| crystal | symmetry | case | method | remark | result | observed |
|---|---|---|---|---|---|---|
| Cu3 P1 S2 Se2 | No. 31 | (100) surface, half a plane of Cu termination above S, from the bulk band edges | hybrid DFT (HSE06) | - | surface electron affinity 4.61 eV | - |
| Co3 Fe1 Ge1 | No. 63 | - | DFT (r2SCAN) | - | lattice constant a 4.003 Å; lattice constant b 14.27 Å; lattice constant c 4.009 Å; density 8.851 g/cm³; mean distance to the nearest neighbour 2.446 Å; shortest distance between two atoms 2.443 Å | - |
| Zn4P6N12S | I-43m | - | DFT (r2SCAN) | - | bulk modulus 165 GPa | - |
| interface between YSe and GaAs(110) | - | - | DFT (r2SCAN) | - | interface energy 0.09 J/m² | - |
| Cs2CuICl6 | I4/mmm | - | r2SCAN+rVV10 shifted to the HSE06 gap | - | refractive index at 589 nm (across c) 0.15; refractive index at 589 nm (along c) 2.41 | - |
| Au4 Cr1 | No. 12 | +1.5% biaxial strain in the (001) plane | PBEsol+SOC | - | density of states within about 0.4 eV of the Fermi level 0.495 states/eV per atom; largest spin moment on one atom 3.438 μB; largest orbital moment on one atom, in size 0.026 μB | unstrained Au4 Cr1 (Au4X structure, I4/m): ordered moment 3.2 μB (for Cr, literature magnetic measurement) |
| Hf5 N2 | No. 15 | - | DFT (r2SCAN) | metallic, and in good metals electrons carry most of the heat | bulk over shear modulus 1.98; longitudinal sound speed 4.69 km/s; transverse sound speed 2.58 km/s; mean sound speed 2.87 km/s; Debye temperature 336 K; minimum lattice thermal conductivity 0.85 W/(m K) | - |
| ThTe(110) on top of CuScO2(11-20) | - | - | r2SCAN+rVV10 | - | shortest distance across 2.46 Å; interface dipole 0.769 eV | - |